First-principles data

Calculations on intermetallic Mg₂AgGa₇ (No. 115) with r2SCAN yield a Bader partial charge averaged over Mg sites of 1.51 e, a Bader partial charge averaged over Ag sites of -0.56 e and a Bader partial charge averaged over Ga sites of -0.35 e.
With r2SCAN + SOC, we obtain for holes in PrP (Fm-3m) (remark: The undoped crystal's own electrons and holes change the coefficient by 10 μV/K or more up to 10²⁰ per cm³ at 300 K, up to 10²¹ at 600 K and up to 10²¹ at 900 K, and the second set's often at heavier doping and lower temperature too. Those values, of which some even have their sign reversed, hang on the overlap, and on giving electrons and holes the same relaxation time. r2SCAN can close a real gap. In the DFT code and without spin-orbit coupling, HSE06 gives these bands no gap) a thermopower at 900 K for a doping level of 1e+18 cm⁻³ of -9 μV K⁻¹, a thermopower at 900 K for a doping level of 1e+19 cm⁻³ of -8 μV K⁻¹, a thermopower at 900 K for a doping level of 1e+20 cm⁻³ of 1 μV K⁻¹ and a thermopower at 900 K for a doping level of 1e+21 cm⁻³ of 70 μV K⁻¹.
Calculations on intermetallic Y₃Mg₃Ir₂Ag (No. 189) with r2SCAN yield a 400–700 nm absorption cross section per volume of a sphere in water in the small-particle limit of 17 μm²/μm³ and a 700–1350 nm absorption cross section per volume of a sphere in water in the small-particle limit of 5.2 μm²/μm³.
Calculations on potassium palladium protactinium sulfide (KPdPaS₃) (No. 63) with r2SCAN yield an electron effective mass for density of states calculations of 17 m_e, an effective density of states at the conduction band edge at room temperature of 1.8e+21 cm^-3, an E_CB2 − E_CB1 of 0.00 eV, an effective mass of holes of 1.8 m_e, a m_dh* of 3.2 m_e and a N_v at room temperature of 1.4e+20 cm^-3.
With r2SCAN, we obtain for intermetallic Ba₃YMg₄ (No. 123) a V_zz(Y) of 6.04 ×10²¹ V/m² and a η_Q(Y) of 0.00.
With HSE06, we obtain for Sr2InNbO6 (P21/c) a theoretical bandgap energy of 5.28 eV.
With r2SCAN, we obtain for Cu6AgGa6 (Immm) a CIELAB lightness L* of 88, a redness (a*) of 1, a b* of 1 and a CIELAB chroma C* of 1.
With r2SCAN, we obtain for BaGe3 (P63/mmc) an elastic stiffness C11 of 75.4 GPa, an elastic stiffness C12 of 32.4 GPa, an elastic stiffness C13 of 22.2 GPa, an elastic stiffness C33 of 42.0 GPa and an elastic stiffness C44 of 18.1 GPa.
Calculations on yttrium gallium telluride (Y₃GaTe₆) (No. 36) with r2SCAN+rVV10 yield a Te 5p electron count per atom (filled states) of 4.5 and a centre of gravity of the occupied Te 5p states with respect to the top of the valence band of -2.21 eV.
Calculations on ordered Sr₂SBr₀.₅Cl₁.₅ (No. 8) with DD-r2SCANH yield a theoretical bandgap energy of 6.27 eV.
Calculations on intermetallic SrSn (No. 63) with r2SCAN yield a density of states at the Fermi level of 0.37 per eV per atom.
Calculations on lutetium tantalum oxide (LuTaO₄) (No. 14) with r2SCAN yield a m_e* (⊥ ab) of 0.92 m_e, an effective mass of electrons along the crystallographic b axis of 3.6 m_e and an electron effective mass along a of 5.0 m_e.
Calculations on intermetallic Sr₂Au₇Ga (No. 115) with HSE06 yield a theoretical bandgap energy of 0.00 eV.
With r2SCAN, we obtain for zinc tantalum oxide (ZnTa₂O₆) (No. 60) (at T = 600 K) a median free path of the heat carriers of 9.0 nm, a median group speed of heat-conducting phonon modes of 2.3 km/s and a median lifetime of heat-carrying phonons of 3.0 ps.
Calculations on VWMo2 (P4/mmm) with r2SCAN yield a worst-axis resistivity scaling figure of merit ρ_0 × λ of 8.88 ×10⁻¹⁶ Ω m².
Calculations on TaSe₂Br₂ (No. 2) with r2SCAN+rVV10 yield an E_hull of 48 meV per atom, an atomization energy per atom of 4.17 eV atom⁻¹, a D_calc of 6.38 g/cm3 and a spin-orbit-corrected formation energy per atom of -0.818 eV atom⁻¹.
With r2SCAN+rVV10, we obtain for C₁₇H₁₉ClO (No. 2) a ΔH_f of -0.12 eV atom⁻¹.
Calculations on barium chromium phosphide (BaCr₂P₂) (No. 139) with r2SCAN yield a K_0 of 61 GPa.
Calculations on Ni3P (Cmcm) with r2SCAN yield an elastic stiffness C11 of 287 GPa, an elastic stiffness C12 of 187 GPa, an elastic stiffness C13 of 169 GPa, an elastic stiffness C22 of 312 GPa, an elastic stiffness C23 of 168 GPa and an elastic stiffness C33 of 332 GPa.
With r2SCAN, we obtain for a neutral Ni vacancy in Ti6Ni17Ge4Si3 (I4mm) (Ni-rich) a ΔE_f of 0.13 eV.
Calculations on titanium iron phosphide (Ti₂Fe₁₂P₇) (No. 174) with r2SCAN (remark: metallic, and in good metals electrons carry most of the heat) yield a Pugh's ratio B/G of 1.58, a longitudinal wave velocity of 6.97 km/s, a shear sound velocity of 4.08 km/s, a mean sound speed of 4.53 km/s, a T_Debye of 599 K and a theoretical minimum κ_L of 1.7 W/m·K.
Calculations on Heusler InTiNi₂ with optB86b-vdW yield a ΔH_f of -0.37 eV atom⁻¹. When InTiNi2 (Fm-3m) is measured, the formation enthalpy is -114 kJ/mol (298 K, direct reaction calorimetry).
With r2SCAN, we obtain for intermetallic Y₂Ir₂Al (No. 71) an unscreened Drude plasma energy of 3.54 eV, a lowest of the three principal unscreened plasma energies of 2.43 eV, an energy of the lowest-lying plasmon of 13.25 eV, a solar absorptance of an opaque sample of 46 %, a daylight transmission at 10 nm thickness of 37 % and a hyperbolic spectral bandwidth Δ(ħω) of 0.00 eV.
Calculations on lanthanum palladium germanide (La₃Pd₄Ge₂) (No. 12) with r2SCAN yield a density of states at the Fermi level of 0.68 per eV per atom.